Simulation summary

Experimentally, TiO2 (P42/mnm) has a shear modulus of 112.4 GPa (rutile, 298 K, isotropic average), a Young's modulus of 282 GPa (rutile, polycrystal, 298 K), a Poisson's ratio of 0.28 (rutile), a C11 of 273 GPa (rutile, single crystal, 293 K), a C12 of 177.96 GPa (rutile, single crystal, 298 K) and a C13 of 149 GPa (rutile, single crystal, 293 K). At the PBE+D3 level, rutile TiO2 (space group P42/mnm) shows an isotropic shear modulus of 109 GPa, an isotropic Young's modulus of 281 GPa, an isotropic Poisson's ratio of 0.288, an elastic constant C11 of 268 GPa, an elastic constant C12 of 191 GPa and an elastic constant C13 of 155 GPa.
At the r²SCAN+D4 level, orthorhombic CuFe2S3 shows an isotropic shear modulus of 25.2 GPa, an isotropic Young's modulus of 67.6 GPa, an isotropic Poisson's ratio of 0.344, an elastic constant C11 of 116 GPa, an elastic constant C12 of 48.5 GPa and an elastic constant C13 of 50.4 GPa.
At the SCAN level, rock-salt CsH (space group Fm-3m) shows an isotropic shear modulus of 6.73 GPa, an isotropic Young's modulus of 16.6 GPa, an isotropic Poisson's ratio of 0.230, an elastic constant C11 of 26.0 GPa, an elastic constant C12 of 2.4 GPa and an elastic constant C13 of 2.4 GPa.
In the lab, InAs (F-43m) shows a shear modulus of 30.5 GPa (isotropic average), a Young's modulus of 74 GPa, a Poisson's ratio of 0.28 (polycrystal), a C11 of 83.3 GPa (cubic, 298 K) and a C12 of 45.26 GPa (single crystal, 293 K). At the revTPSS level, zinc-blende InAs shows an isotropic shear modulus of 25.3 GPa, an isotropic Young's modulus of 65.5 GPa, an isotropic Poisson's ratio of 0.293, an elastic constant C11 of 74.6 GPa, an elastic constant C12 of 41.7 GPa and an elastic constant C13 of 41.7 GPa.
Experimentally, FeSi (P213) has a shear modulus of 116.5 GPa (ultrasonic interferometry with synchrotron X-rays), a Young's modulus of 312 GPa (polycrystal, 273 K, flexural resonance), a C11 of 316.7 GPa (single crystal, 300 K) and a C12 of 113 GPa (single crystal, 300 K). At the BEEF-vdW level, epsilon-FeSi (space group P213) shows an isotropic shear modulus of 145 GPa, an isotropic Young's modulus of 356 GPa, an isotropic Poisson's ratio of 0.228, an elastic constant C11 of 392 GPa, an elastic constant C12 of 132 GPa and an elastic constant C13 of 132 GPa.
According to vdW-DF3-opt2, Ba4Ru3O10 (space group Cmce) has an isotropic shear modulus of 46.6 GPa, an isotropic Young's modulus of 122 GPa, an isotropic Poisson's ratio of 0.314, an elastic constant C11 of 181 GPa, an elastic constant C12 of 76.5 GPa and an elastic constant C13 of 71.9 GPa.
At the r²SCANh level, CuSe3Br (space group Pmna) shows an isotropic shear modulus of 11.0 GPa, an isotropic Young's modulus of 28.1 GPa, an isotropic Poisson's ratio of 0.280, an elastic constant C11 of 74.5 GPa, an elastic constant C12 of 12.5 GPa and an elastic constant C13 of 20.5 GPa.
As measured, Ni3Al (Pm-3m) has a shear modulus of 77 GPa (γ', polycrystalline average), a Young's modulus of 203.1 GPa (L1_2), a Poisson's ratio of 0.305 (cubic L12, ceramic, 300 K), a C11 of 224 GPa (single crystal) and a C12 of 148.6 GPa (cubic, single crystal). At the optB86b-vdW level, γ′-Ni3Al (space group Pm-3m) shows an isotropic shear modulus of 90.7 GPa, an isotropic Young's modulus of 235 GPa, an isotropic Poisson's ratio of 0.296, an elastic constant C11 of 259 GPa, an elastic constant C12 of 159 GPa and an elastic constant C13 of 159 GPa.
At the SCAN level, monoclinic CuMnO2 shows an isotropic shear modulus of 44.7 GPa, an isotropic Young's modulus of 120 GPa, an isotropic Poisson's ratio of 0.347, an elastic constant C11 of 131 GPa, an elastic constant C12 of 61.6 GPa and an elastic constant C13 of 94.0 GPa.
According to PBE0, bütschliite K2Ca(CO3)2 has an isotropic shear modulus of 23.4 GPa, an isotropic Young's modulus of 59.9 GPa, an isotropic Poisson's ratio of 0.280, an elastic constant C11 of 117 GPa, an elastic constant C12 of 35.0 GPa and an elastic constant C13 of 24.4 GPa.
In experiments on CuI (F-43m), the C11 is 45.1 GPa (sphalerite) and the C12 is 30.7 GPa (sphalerite). According to optB88-vdW, gamma-CuI (space group F-43m) has an isotropic shear modulus of 13.8 GPa, an isotropic Young's modulus of 37.3 GPa, an isotropic Poisson's ratio of 0.350, an elastic constant C11 of 51.6 GPa, an elastic constant C12 of 36.2 GPa and an elastic constant C13 of 36.2 GPa.
When Sr (Fm-3m) is measured, the shear modulus is 6.03 GPa, the Young's modulus is 15.7 GPa, the Poisson's ratio is 0.284, the C11 is 17 GPa (from measured phonon spectra) and the C12 is 9.9 GPa (single crystal, 298 K). According to HSE06+D3, fcc Sr has an isotropic shear modulus of 6.03 GPa, an isotropic Young's modulus of 15.4 GPa, an isotropic Poisson's ratio of 0.278, an elastic constant C11 of 14.9 GPa, an elastic constant C12 of 9.9 GPa and an elastic constant C13 of 9.9 GPa.
Measurements on CaGeO3 (Pnma) find a shear modulus of 109.5 GPa (ultrasonic interferometry with synchrotron X-rays). At the SCAN level, CaGeO3 perovskite (space group Pnma) shows an isotropic shear modulus of 115 GPa, an isotropic Young's modulus of 289 GPa, an isotropic Poisson's ratio of 0.252, an elastic constant C11 of 331 GPa, an elastic constant C12 of 120 GPa and an elastic constant C13 of 113 GPa.
Measurements on Zr2Ni (I4/mcm) find a C11 of 154.77 GPa (single crystal, 293 K), a C12 of 128.2 GPa (single crystal, 293 K) and a C13 of 85.7 GPa (single crystal, 293 K). Measurements on Zr2Ni (I4/mcm) find a Young's modulus of 76.82 GPa (polycrystal, film, nanoindentation). At the GGA-PBEsol level, C16 Zr2Ni (space group I4/mcm) shows an isotropic shear modulus of 24.1 GPa, an isotropic Young's modulus of 68.0 GPa, an isotropic Poisson's ratio of 0.413, an elastic constant C11 of 178 GPa, an elastic constant C12 of 133 GPa and an elastic constant C13 of 94.7 GPa.
At the HSE level, SrIn2As2 (space group P63/mmc) shows an isotropic shear modulus of 32.9 GPa, an isotropic Young's modulus of 80.8 GPa, an isotropic Poisson's ratio of 0.228, an elastic constant C11 of 95.7 GPa, an elastic constant C12 of 26.3 GPa and an elastic constant C13 of 27.1 GPa.
In the lab, B4C (R-3m) shows a shear modulus of 195.7 GPa (rhombohedral boron carbide, ceramic, 300 K, resonant ultrasound spectroscopy), a Young's modulus of 450 GPa (technical ceramic) and a Poisson's ratio of 0.17 (298 K). At the optB86b-vdW level, rhombohedral B4C (space group R-3m) shows an isotropic shear modulus of 174 GPa, an isotropic Young's modulus of 416 GPa, an isotropic Poisson's ratio of 0.194, an elastic constant C11 of 496 GPa, an elastic constant C12 of 116 GPa and an elastic constant C13 of 74.8 GPa.